Calculated properties

Q: What does rSCAN give for IrRuO$_{4}$ [Cmmm] (uniaxial strain ε = +3% along [010])?
A: The volume is 10.8 Å3/atom.

Q: What does LDA give for NiSn [P63/mmc]?
A: The volume is 16.2 Å3/atom.
Measurements on NiSn (P63/mmc) find a volume of 18.18 Å³/atom (diffraction).

Q: What does HSE03 give for ZrTa2Rh9 [P-3m1] (-1% uniaxial strain along [11-20])?
A: The volume is 14.4 Å3/atom.

Q: What does CHGNet 0.3.0 (machine-learned potential) give for famatinite In$_{0.25}$Ga$_{0.75}$As (pressurized to 6 GPa)?
A: The volume is 22.9 Å3/atom.

Task: estimate the PBEsol result for AgY$_{2}$NaSe$_{4}$ [P2/m] (uniaxial strain ε = -3% along [010]).
Answer: volume 23.6 Å3/atom

Q: What does vdW-DF2 give for hexagonal trisodium antimonide [P6$_{3}$/mmc]?
A: The volume is 30.4 Å3/atom.
In the lab, it shows a volume of 29.48 Å³/atom (diffraction).

Task: estimate the r2SCAN result for PdB$_{3}$ [P$\bar{1}$].
Answer: volume 9.2 Å3/atom

Q: What does r2SCAN give for Ga$_{2}$IrNiCo$_{2}$Fe$_{2}$ [P$\bar{4}$m2]?
A: The volume is 12.3 Å3/atom.

Q: What does r2SCAN give for Pd$_{4}$CaSb$_{2}$ [P4$_{2}$/mnm]?
A: The volume is 19.5 Å3/atom.

Task: estimate the Stillinger-Weber (force field) result for Zn$_{5}$Cd$_{2}$S$_{5}$Se$_{2}$ [R3m].
Answer: volume 22.0 Å3/atom

Task: estimate the HSE06 result for GaY$_{3}$Se$_{2}$ [Immm].
Answer: volume 24.5 Å3/atom

Task: estimate the PET-OMat-S (machine-learned potential) result for FeCoPd6 [P4/mmm].
Answer: volume 14.6 Å3/atom

Q: What does r2SCAN give for Rb$_{3}$GdB$_{2}$O$_{6}$ [P$\bar{3}$m1]?
A: The volume is 16.4 Å3/atom.

Q: What does r²SCAN-L give for CaSb$_{2}$ (calcium diantimonide) [P2$_{1}$/m]?
A: The volume is 29.3 Å3/atom.

Q: What does PBEsol give for CdZnAg$_{2}$La$_{2}$ [P$\bar{3}$m1]?
A: The volume is 23.3 Å3/atom.

Q: What does r2SCAN give for AuKRbAs [Ama2] (pressurized to 1.5 GPa)?
A: The volume is 29.4 Å3/atom.